Computed values

r²SCAN+rVV10 predicts that BBaCuSe3 (C2/m, no. 12) has a mean electron effective mass of 0.47 m_e.
r²SCAN+SOC predicts that mobile electrons in CaO6PdTe (P-31c, no. 163) (remark: The electrons are so heavy that they may hop rather than move in bands, which the calculation assumes) has a Seebeck coefficient at 600 K (doping 1e+18 per cm³) of -829 μV/K, a Seebeck coefficient at 600 K (doping 1e+19 per cm³) of -630 μV/K, a Seebeck coefficient at 600 K (doping 1e+20 per cm³) of -432 μV/K and a Seebeck coefficient at 600 K (doping 1e+21 per cm³) of -230 μV/K.
r2SCAN gives Ni9Sb2Sn (P4/mmm, no. 123) a width of hyperbolic range of 0.00 eV and a mean interband ε2 from 800 to 2500 nm of 43.
PBEsol+SOC gives monoclinic Pt3Si a phonon energy below which half of the resistivity at 77 K lies of 11 meV.
r²SCAN+rVV10 gives a film of Cs2O(0001) [R-3m] on ThCu2P2(0001) [P-3m1] a work of separation of 0.59 J/m², a shortest distance across of 3.82 Å and an interface dipole of -2.42 eV.
r2SCAN gives As4CdIn4S (R3m, no. 160) a computed band gap of 0.14 eV.
HSE06 gives C15H18N2O2S (P-1) a computed least direct gap of 3.97 eV and a computed band gap with spin-orbit coupling of 3.95 eV.
r2SCAN predicts that Ca2LaPt2 (P21/m, no. 11) has an elastic constant (C44) of 20.9 GPa, an elastic constant (C55) of 15.4 GPa, an elastic constant (C66) of 30.7 GPa, an elastic constant (C15) of -4.0 GPa, an elastic constant (C25) of 0.0 GPa and an elastic constant (C35) of 1.3 GPa.
r2SCAN predicts that Mg4HgS5 (Cmc21) has a density of 3.26 g/cm³, an energy above competing phases of 28 meV/atom and a cohesive energy of 3.57 eV/atom.
r2SCAN gives Hf3N2O3 (Cm, no. 8) (remark: signs depend on the cell's orientation) a second-harmonic coefficient (d13) of 4.08 pm/V, a second-harmonic coefficient (d11) of -2.60 pm/V, a second-harmonic coefficient (d12) of -2.54 pm/V, a second-harmonic coefficient (d32) of -2.35 pm/V, a second-harmonic coefficient (d33) of 1.96 pm/V and a second-harmonic coefficient (d31) of 0.53 pm/V.
r²SCAN+rVV10 predicts that a film of Nb3Se4(10-10) [P63/m] on Sm(0001) [P63/mmc] has a work of separation of 2.06 J/m², a shortest distance across of 2.78 Å and a contact potential of 1.53 eV.
r²SCAN shifted to the HSE06 gap gives barium tetraphosphate (P-1, no. 2) an onset of direct absorption at 1 per μm of 7.89 eV, a computed onset above band gap of 0.77 eV, an onset of direct absorption at 10 per μm of 8.62 eV, a direct absorption at 589 nm of 0.00 per μm and an efficiency of an ideal solar cell 0.5 μm thick by direct absorption of 0.0 %.
r²SCAN+rVV10 predicts that non-crystalline Hf-Nb-W-Zr-O (cation ratio Hf:Nb:W:Zr = 31:25:23:21) (remark: a learned potential made the glass; the cells have voids; this method failed its lab check; its conductivities tend to be low) has a Allen-Feldman thermal conductivity at 300 K of 0.646 W/(m K) and a thermal diffusivity at 300 K of 0.297 mm²/s.
r2SCAN predicts that Mo2Si6Ta (C222, no. 21) has a states at Fermi level with spin-orbit coupling of 0.26 per eV per atom.
r2SCAN gives the platinum 4f core state in Ni3PtSi4 (P21/m, no. 11) (reference: platinum, in space group 225) a binding energy from the Fermi level of 73.12 eV, a binding energy shift of 2.05 eV, an initial state part of the shift of 1.26 eV and a screening part of the shift of 0.79 eV.
r2SCAN gives wurtzite zinc telluride an electronic permittivity by r2SCAN of 7.64. As measured, ZnTe (sphalerite, F-43m) has an electronic permittivity of 7.28.
r²SCAN+rVV10 gives C8H14N2O9Sr (C2/c) an energy above hull of 127 meV/atom, a cohesive energy of 4.73 eV/atom and a density of 2.01 g/cm³.
HSE06 gives B2BaSiTe6 (P1, no. 1) a lowest optical phonon at the zone centre (negative if imaginary) of 45.20 cm⁻¹.
r2SCAN gives BaCaIn2Rh (P4/mmm, no. 123) a wavelength (dip in reflectance) of 390 nm and a reflectance (dip in reflectance) of 38 %.
PET-MAD-S 1.6 (machine-learned potential) predicts that PdPtRuW (Pmmm, no. 47) (remark: without LO-TO splitting) has a highest zone-center phonon frequency of 227 cm-1.
r2SCAN predicts that Ba2PdPt3Sb4 (P-4m2, no. 115) has an electrons per atom (filled shells, Sb 5s) of 1.7, a band centre from the Fermi level (filled shells, Sb 5s) of -9.69 eV, an electrons per atom (filled shells, Sb 5p) of 3.6 and a band centre from the Fermi level (filled shells, Sb 5p) of -3.50 eV.
r2SCAN gives OsSbS (P21/c) (at 300 K) a cubic forces at classical thermal displacements percent of harmonic of 11, a four phonon percent of heat carrying phonons scattering of 3 and a tunnelling percent of conductivity of 0.00.
r2SCAN predicts that Ru2CuPtO8 (Immm) (-1.5% biaxial strain in the (100) plane) has a longest distance from O to its first shell of neighbours of 2.025 Å and a strain normal to the (100) plane of 1.289 %.
r²SCAN and r²SCAN+rVV10 gives Bi2STe2 (R3m, no. 160) (remark: signs depend on the cell's orientation) an electrons' part of the Pockels coefficient (r33) of -2.48 pm/V, an electrons' part of the Pockels coefficient (r22) of -2.15 pm/V, an electrons' part of the Pockels coefficient (r51) of -2.15 pm/V and an electrons' part of the Pockels coefficient (r13) of -1.30 pm/V.
PBEsol predicts that Cd7S5Te2 (R3m, no. 160) has a shear modulus (Hill average) of 15.56 GPa, a Young's modulus (Hill average) of 42.53 GPa, an elastic constant C11 of 78.84 GPa, an elastic constant C12 of 42.31 GPa, an elastic constant C13 of 37.53 GPa and an elastic constant C33 of 86.69 GPa.
r2SCAN gives Pd15Sn4Ta (P4/mmm, no. 123) a field gradient Vzz (Ta) of 1.62 ×10²¹ V/m², a field gradient's asymmetry (Ta) of 0.00, a quadrupole coupling size (Ta) of 124 MHz and a highest NQR line (Ta) of 26.6 MHz.
r2SCAN gives Ir5MgTi4 (P4/mmm, no. 123) an interband ε2 (3 eV) of 23 and an interband ε2 (5 eV) of 14.
r2SCAN predicts that neutral In on the P site (next to 1 Al, 2 Ga and 1 In) in AlGaIn2P4 (Pc, no. 7) (32-atom supercell) (remark: doubtful: the moment doesn't fit the electron count, so bands are partly filled on this k-mesh) has a net spin moment of the cell of 1.333 μB and a largest spin moment on one atom of 0.157 μB.
r2SCAN predicts that Au3Pt (I4/mmm, no. 139) has a resistivity times mean free path along worst axis of 12.2 ×10⁻¹⁶ Ω m².
r²SCAN+U+rVV10 predicts that copper metasilicate (Amm2, no. 38) has a density of 3.65 g/cm³ and an energy above competing phases of 71 meV/atom.
r2SCAN gives Cu2YZn3 (P6/mmm, no. 191) an elastic constant (C11) of 164 GPa, an elastic constant (C12) of 68.8 GPa, an elastic constant (C13) of 72.4 GPa, an elastic constant (C33) of 193 GPa and an elastic constant (C44) of 54.4 GPa.
B3LYP predicts that lithium triniobate (P21/c, no. 14) has a volume of 11.8 Å³/atom. Experimentally, it has a volume of 11.39 Å³/atom (diffraction).